formula	symmetry	system	experiment	functional	remark	result
SrGa₄S₇	Pmn2₁, orthorhombic	600 K	-	r2SCAN	-	lattice thermal conductivity 0.62 W/(m K); isotopically pure lattice thermal conductivity 0.62 W/(m K); lattice thermal conductivity in 100 nm grains 0.57 W/(m K); lattice thermal diffusivity 0.36 mm²/s; isochoric heat capacity 1.73 MJ/(m³ K); heat capacity weighted anharmonic linewidth percent of frequency 6.5
Ca6ZrO8	Fm-3m	-	-	HSE06	-	computed least direct gap 5.78 eV; computed band gap with spin-orbit coupling 5.75 eV; density 3.51 g/cm³; energy above competing phases 6 meV/atom
Hg₂ZnTe₃	Cmc2₁, orthorhombic	-	-	r2SCAN	-	volume 33 Å³ per atom
RbK2CoO4	I-42m	-	-	HSE06	-	computed least direct gap 2.40 eV
ZrRu2Sn	Fm-3m	-0.5% biaxial strain in the (001) plane	-	rev-vdW-DF2	-	volume 17 Å³ per atom
FeCoAlSi	Pmmm, orthorhombic	-	-	r2SCAN	-	plasma frequency 3.70 eV; rms Fermi velocity 6.60 ×10⁵ m/s; resistivity times mean free path 24.6 ×10⁻¹⁶ Ω m²; lowest plasma frequency 3.39 eV; highest plasma frequency 4.08 eV; resistivity times mean free path along best axis 19.0 ×10⁻¹⁶ Ω m²
Pb₃SnSeTe₃	P4/mmm, tetragonal	under biaxial strain of +2% in the (001) plane	-	PBEsol	-	energy relative to the unstrained cell 10.15 meV/atom; mean in-plane stress, positive in tension 2.425 GPa
CaPu₂Br₆	C2/m, monoclinic	-	-	r2SCAN+rVV10	-	net moment 1.3 μB per atom
C₈H₂₂I₆N₂Pb	P2₁/c, monoclinic	-	-	r2SCAN shifted to the HSE06 gap+SOC	-	computed onset above band gap 0.00 eV; onset of direct absorption at 10 per μm 2.87 eV; direct absorption at 589 nm 1.4 per μm; efficiency of an ideal solar cell 0.5 μm thick by direct absorption 19.6 %
NaLi₂Se₈S	Imm2, orthorhombic	-	-	HSE06	-	computed band gap 0.0 eV
K₂CuAuCl₆	I4/mmm, tetragonal	under biaxial strain of +0.5% in the (001) plane	-	PBEsol+DMFT	-	computed band gap 1.8 eV
Y₅Cu₂Bi(102)	I4/mcm, tetragonal	-	-	r2SCAN	-	work function 3.2 eV
Ca₂Au₃P	Pmm2, orthorhombic	-	-	r2SCAN	-	states at the Fermi level 0.36 per eV per atom
SrMg₃SnN₄	Cm, monoclinic	-	-	r2SCAN	-	bulk modulus 106 GPa
K₂MnF₂Cl₄	I4/mmm, tetragonal	-	-	rMS-RPBEl	-	volume 27 Å³ per atom
rhombohedral chromic chloride	-	-	ordered moment = 2.86 μB (single crystal, for Cr, 5.5 K, single-crystal neutron diffraction)	r2SCAN+U+rVV10	-	site moments (Cr) 2.74 μB
Ac₂CdN₂Br₂	C2/m, monoclinic	-	-	r2SCAN+rVV10	-	hole mass (at 7° from a) 1.4 m_e; hole mass (along b) 1.9 m_e; hole mass (at 7° from the normal to the ab plane) 12 m_e
AgCoO2	P63/mmc	interstitial Co	-	r2SCAN with HSE06 band edges	-	zero phonon line (electron capture at charge +1) 1.46 eV; relaxation energy (electron capture at charge +1) 0.05 eV; emission peak if radiative (electron capture at charge +1) 1.41 eV; emission width at 300 K (electron capture at charge +1) 0.11 eV
C₄H₆N₄O₇	P1̄, triclinic	-	-	r2SCAN+rVV10	-	mean electron mass 23.00 electron masses
Ba2Rh3Ir2B4	Fmmm	-	-	r2SCAN	-	computed band gap with spin-orbit coupling 0.00 eV
CaMg₄Ag₂	P4₂/mnm, tetragonal	-	-	r2SCAN	-	energy of formation -0.2 eV per atom
hexagonal dilithium peroxide	-	Cu-for-Li substitution (Cu_Li) (site 2 of 2), 2.78% Cu substitution	-	r2SCAN	-	lattice constant a 3.089 Å; lattice constant c 7.877 Å; mean distance from the doped site to its 6 nearest neighbours 2.020 Å; change in volume per atom 2.723 %
Zr₅Fe₄Ag	P4/mmm, tetragonal	-	-	r2SCAN	metallic, and in good metals electrons carry most of the heat	bulk over shear modulus 2.82; longitudinal sound speed 4.80 km/s; transverse sound speed 2.36 km/s; mean sound speed 2.65 km/s; Debye temperature 306 K; minimum lattice thermal conductivity 0.80 W/(m K)
GaAl₄AsSb₄	Imm2, orthorhombic	-	-	revTPSS	-	mean electron mass 0.11 electron masses